First-principles data

crystal  space group  system  theory  result  lab value
HfNb2O5  P-1, no. 2  -  PET-MAD, harmonic, on a structure that the potential relaxed and DFT didn't  MLIP ratio of the top to the bottom of the first phonon gap (1 if gapless) 1.03; MLIP zero-point energy E_ZPE 60.9 meV per atom; vibrational entropy at 298 K from a machine-learning potential 165.6 J/(mol K)  -
Sb8Sn3  R-3m, no. 166  -  r²SCAN+rVV10  energy above the convex hull 13 meV per atom; cohesive energy 2.97 eV/atom; Fermi-level density of states 0.20 per eV per atom; bare electronic specific heat coefficient γ 5.1 mJ/(mol K²); mass per unit volume 6.77 g cm⁻³; formation energy E_f calculated with spin–orbit coupling (SOC) 0.007 eV/atom  -
IrNi6  R-3m  -  PBEsol+DMFT  electronic specific heat coefficient 98.63 mJ/(mol K²)  -
Se4Ti3  C2/m, no. 12  +1.5% [001] uniaxial strain  PBEsol+DMFT  electronic specific heat coefficient 22.253 mJ/(mol K²)  -
CuPtZn4  C2/m, no. 12  -  r2SCAN  energy above the convex hull 54 meV per atom; cohesive energy 2.85 eV/atom; Fermi-level density of states 0.28 per eV per atom; bare electronic specific heat coefficient γ 3.96 mJ/(mol K²); mass per unit volume 10.62 g cm⁻³; formation energy E_f calculated with spin–orbit coupling (SOC) -0.265 eV/atom  -
FeSb3Sm  Pbcm, no. 57  -  r2SCAN  energy above the convex hull 54 meV per atom; Fermi-level density of states 0.38 per eV per atom; bare electronic specific heat coefficient γ 4.50 mJ/(mol K²); mass per unit volume 7.79 g cm⁻³; M_tot (excl. 4f) 0.00 μB per formula unit  -
Ag2Ga3  Fdd2  -  r2SCAN  energy above the convex hull 111 meV per atom; cohesive energy 2.75 eV/atom; Fermi-level density of states 0.30 per eV per atom; bare electronic specific heat coefficient γ 3.50 mJ/(mol K²); mass per unit volume 7.84 g cm⁻³  -
AsInO4  Cmcm, no. 63  -  r2SCAN  lowest optical-branch frequency at the BZ center (negative for an imaginary mode) 91.93 1/cm; linear CTE α_avg (300 K) 6.363 ppm/°C; Grüneisen parameter at room temperature 0.615; constant-pressure heat capacity (Cp) at room temperature 109.50 J/(mol K); third-law entropy at 298.15 K 115.08 J/(mol K)  AsInO4 (phase not stated): heat capacity = 119.32 J/(mol K) (298 K)
MgO2  Pa-3  -  PET-OMAD-S (machine-learned potential)  linear CTE α_avg (300 K) 8.712 ppm/°C; Grüneisen parameter at room temperature 1.089; constant-pressure heat capacity (Cp) at room temperature 54.72 J/(mol K); third-law entropy at 298.15 K 43.35 J/(mol K)  -
In3PtRh2Y3  P-62m, no. 189  -  PBEsol+DMFT  electronic specific heat coefficient 11.907 mJ/(mol K²)  -
NbPd14Sb  P4/mmm, no. 123  -  r2SCAN  energy above the convex hull 51 meV per atom; cohesive energy 4.39 eV/atom; Fermi-level density of states 0.77 per eV per atom; bare electronic specific heat coefficient γ 29.1 mJ/(mol K²); mass per unit volume 11.55 g cm⁻³; formation energy E_f calculated with spin–orbit coupling (SOC) -0.234 eV/atom  -
YB4  P4/mbm  -  r2SCAN  mean atomic volume V_at (T = 300 K) 10.26 Å3/atom; ρ(300 K) 4.28 g cm⁻³; static-lattice bulk modulus 183 GPa; inverse compressibility at 0 K 177 GPa; inverse compressibility at room temperature 176 GPa; heat capacity C_p at room temperature 73.0 J/(mol K)  volume = 10.16 Å³/atom (diffraction), density = 4.36 g/cm³ (tetragonal, theoretical density), bulk modulus = 185 GPa (powder, high-pressure X-ray diffraction)
GeHfO8Zr2  I-4, no. 82  -  PET-OMAD-S (machine-learned potential)  linear CTE α_avg (300 K) 6.487 ppm/°C; Grüneisen parameter at room temperature 1.401; constant-pressure heat capacity (Cp) at room temperature 225.5 J/(mol K); third-law entropy at 298.15 K 212.5 J/(mol K)  -
Ga3Rh2Y  Cmcm, no. 63  -  r2SCAN  energy above the convex hull 46 meV per atom; cohesive energy 4.73 eV/atom; Fermi-level density of states 0.36 per eV per atom; bare electronic specific heat coefficient γ 5.10 mJ/(mol K²); mass per unit volume 8.13 g cm⁻³  -
RuPt  P-3m1  -  PBEsol+DMFT  electronic specific heat coefficient 7.688 mJ/(mol K²)  -
Fe3Pb4  C2/m, no. 12  using the Fe3Sn4 cell parameters  PBEsol+DMFT  electronic specific heat coefficient 152.32 mJ/(mol K²)  -
IrSn4Zn  C2/m, no. 12  -  r2SCAN  energy above the convex hull 144 meV per atom; cohesive energy 3.63 eV/atom; Fermi-level density of states 0.42 per eV per atom; bare electronic specific heat coefficient γ 5.88 mJ/(mol K²); mass per unit volume 9.41 g cm⁻³; formation energy E_f calculated with spin–orbit coupling (SOC) -0.012 eV/atom  -
TaCoZn2  P4mm  -  r2SCAN  energy above the convex hull 110 meV per atom; cohesive energy 3.97 eV/atom; Fermi-level density of states 0.48 per eV per atom; bare electronic specific heat coefficient γ 4.52 mJ/(mol K²); mass per unit volume 10.95 g cm⁻³; formation energy E_f calculated with spin–orbit coupling (SOC) -0.064 eV/atom  -
HfPt2Cu  P4/mmm  -  r2SCAN  energy above the convex hull 37 meV per atom; cohesive energy 6.29 eV/atom; Fermi-level density of states 0.23 per eV per atom; bare electronic specific heat coefficient γ 2.20 mJ/(mol K²); mass per unit volume 16.64 g cm⁻³; formation energy E_f calculated with spin–orbit coupling (SOC) -0.868 eV/atom  -
Nb5TaTe8  Pm, no. 6  -  PBEsol+DMFT  electronic specific heat coefficient 22.22 mJ/(mol K²)  -
Ce2N6NbW  P21/c, no. 14  -  r2SCAN  energy above the convex hull 26 meV per atom; cohesive energy 6.42 eV/atom; Fermi-level density of states 0.43 per eV per atom; bare electronic specific heat coefficient γ 10.1 mJ/(mol K²); mass per unit volume 8.57 g cm⁻³; formation energy E_f calculated with spin–orbit coupling (SOC) -1.315 eV/atom  -
CoGa3Y2  Cm, no. 8  using the Y2CoSn3 cell parameters  PBEsol+DMFT  electronic specific heat coefficient 15.888 mJ/(mol K²)  -
Al4Au3Zr2  Cmce, no. 64  -  r2SCAN  energy above the convex hull 5 meV per atom; cohesive energy 4.62 eV/atom; Fermi-level density of states 0.29 per eV per atom; bare electronic specific heat coefficient γ 6.12 mJ/(mol K²); mass per unit volume 9.25 g cm⁻³; formation energy E_f calculated with spin–orbit coupling (SOC) -0.645 eV/atom  -
LaAgZnIn  F-43m  -  r2SCAN  energy above the convex hull 49 meV per atom; cohesive energy 3.08 eV/atom; Fermi-level density of states 0.40 per eV per atom; bare electronic specific heat coefficient γ 3.80 mJ/(mol K²); mass per unit volume 7.83 g cm⁻³  -